* BaFe2Se3 (space group #62): r2SCAN+rVV10 atomic volume 24.7 Å³ per atom; vs expt.: volume = 25.21 Å³/atom (300 K, diffraction)
* Rb2Co(H2P2O7)2·2H2O (space group #2): r2SCAN+U rms displacement u_rms of H along [100] at T = 298 K 0.183 angstrom, b-axis RMS displacement of H at 298 K 0.177 angstrom, root-mean-square displacement of hydrogen along the c axis at 298 K 0.168 angstrom, rms displacement u_rms of P along [100] at T = 298 K 0.106 angstrom, b-axis RMS displacement of P at 298 K 0.120 angstrom, root-mean-square displacement of phosphorus along the c axis at 298 K 0.107 angstrom
* InSSe (space group #14): PBEsol lowest zone-center optical phonon frequency (negative if imaginary) 34.11 cm-1, direction-averaged optical dielectric constant 8.665, mean κ_lat (T = 300 K) 1.521 W m⁻¹ K⁻¹, mean κ_lat of the monoisotopic crystal at T = 300 K 1.526 W m⁻¹ K⁻¹, n_avg (long-wavelength limit, mean over directions) 2.944
* Li2O8P2V (space group #14): r2SCAN+U elastic stiffness constant C46 -5.9 GPa
* BrCa2H3 (space group #164), T = 300 K: r2SCAN lattice thermal conductivity (κ_l) along [100] 2.2 W m⁻¹ K⁻¹, κ_L,b 2.2 W m⁻¹ K⁻¹
* BaSn2O3 (space group Pca21): r2SCAN+rVV10 shortest Sn–O distance 2.06 angstrom, shortest Ba–O distance 2.65 angstrom
* Lu2Mo3O12 (space group P-421m): r2SCAN ρ_calc 5.00 g/cm^3, energy above the lowest-energy combination of other phases 13 meV/atom, cohesive energy E_c 6.20 eV atom⁻¹
* P63mc MgTe(11-20) on Pbca ZnSb(100): r2SCAN+rVV10 work of interfacial separation 0.53 J m⁻², d_min (film–substrate) 2.77 angstrom, interface dipole Δ -0.11 eV
* Sr2ZnO3 (space group C2/c): r2SCAN rms deviation of oxygen atoms from their equilibrium positions along one axis at 0 K 6.2 pm, rms deviation of oxygen atoms from their equilibrium positions along one axis at 300 K 9.9 pm, rms deviation of zinc atoms from their equilibrium positions along one axis at 0 K 4.0 pm, rms deviation of zinc atoms from their equilibrium positions along one axis at 300 K 7.8 pm, rms deviation of strontium atoms from their equilibrium positions along one axis at 0 K 4.0 pm, rms deviation of strontium atoms from their equilibrium positions along one axis at 300 K 8.7 pm
* CuS2Tm (space group #62): r2SCAN atomic volume 19.9 Å³ per atom; vs expt.: volume = 20.40 Å³/atom (diffraction)
* Au4Ag (space group C2/m): HSE06 calculated band gap 0.00 eV
* ordered ZnSn0.25Ge0.75N2 (space group #1): r2SCAN direction-averaged hole mass m_h (harmonic mean) 0.495 mₑ, highest Γ-point phonon frequency of the simulation cell 760.7 cm-1, mixing energy relative to ZnGeN2 and ZnSnN2 in the Pna21 structure 11.33 meV/atom
* NaO2Tl (space group #141): MACE-MPA-0 (machine-learned potential) E_f -1.18 eV atom⁻¹
* ordered Ba0.75Sr0.25Pd2 (space group #160): r2SCAN L* value 77, a* value -3, b* value 8, colour coordinate C* (CIELAB) 9
* Ge/Si0.375Ge0.53125Sn0.09375 heterojunction grown on Ge(110): HSE06+SOC ΔE_c (Si0.375Ge0.53125Sn0.09375 relative to Ge) -0.056 eV, ΔE_v (Ge relative to Si0.375Ge0.53125Sn0.09375) 0.137 eV, calculated E_g(Ge) 0.716 eV, calculated E_g(Si0.375Ge0.53125Sn0.09375) 0.797 eV
* CZn3Zr3 (space group #227): r2SCAN TCR at 300 K 0.38 % per K, resistivity ρ at T = 77 K 32 μΩ-cm, ρ_wire (8 nm, 300 K, best of three axes) 260 μΩ-cm, 300 K current-weighted mean free path of conduction electrons 1.5 nm, Drude lifetime τ_D at T = 300 K 6.8 fs, Wiedemann–Franz electronic thermal conductivity at 300 K 3.2 W m⁻¹ K⁻¹
* Mo2O5 (space group Pnna): r2SCAN+U (remark: not an altermagnet) degree of spin polarisation of a current flowing in the best direction 0.00 %, maximum altermagnetic spin splitting 0.00 eV, average altermagnetic spin splitting 0.000 eV
* BaHP (space group #160): r2SCAN CBM effective mass 0.46 mₑ
* CuGaIrMg (space group #216): r2SCAN spectral reflectance R(λ) at 450 nm 41 %, spectral reflectance R(λ) at 550 nm 50 %, spectral reflectance R(λ) at 633 nm 66 %, spectral reflectance R(λ) at 650 nm 67 %
* MgNb2O5 (space group #63): MS2 median of the optical transition energies 2.203 eV
* ScCo on 3C-SiC(001): r2SCAN with HSE06 band edges (remark: this method failed its lab check) n-type SBH 0.19 eV, p-type SBH 2.04 eV
* BaGe2P2 (space group #105), (0 0 1)-oriented surface, Ba-terminated, with 2 Ge beneath, from the bulk band edges: HSE06 conduction band minimum below the vacuum level 1.83 eV
* C2NbTi2 (space group #15): r2SCAN with the coupling to phonons γ (r2SCAN, with SOC correction if any) 7.22 mJ/(mol K²)
* Nb3WMo6 (space group P21/m), (010) surface, 9.0 Å film: HSE06 calculated band gap 0.00 eV
* AlNa2O6Rh2 (space group #12): HSE06 calculated smallest direct band-gap energy E_g,dir 1.99 eV
* CaAu4Al4 (space group P42/nmc): r2SCAN L* value 84, a* value 1, b* value 5, colour coordinate C* (CIELAB) 5
* In2NSc4 (space group #139): MACE-MPA-0 (machine-learned potential) atomic volume 20.8 Å³ per atom
* Mo4N3 (space group #139): r2SCAN net magnetization 0.00 μB/atom
* 1T'-tantalum(IV) telluride: r2SCAN+rVV10 ρ_calc 9.04 g/cm^3, energy above the lowest-energy combination of other phases -41 meV/atom, cohesive energy E_c 4.88 eV atom⁻¹, DOS at E_F 0.34 per eV per atom; vs expt.: density = 9.4 g/cm³
* niobium trialuminide (NbAl3) (space group #123): PBEsol atomic volume 16.4 Å³ per atom
* CuMg2Zn2 (space group #59): r2SCAN partial DOS of Cu 3d states at E_F per eV and Cu atom 0.047, partial DOS of Zn 3d states at E_F per eV and Zn atom 0.004
* Cs2H6Ni (space group #225): r2SCAN shifted to the HSE06 gap long-wavelength limit of the optical refractive index n_∞ 1.72, ε_inf 2.95, refractive index n (λ = 589 nm) 1.76, ν_d 21, photon energy at which the direct absorption coefficient reaches 1 μm⁻¹ 4.55 eV, calculated blueshift of the absorption onset from the bandgap 0.05 eV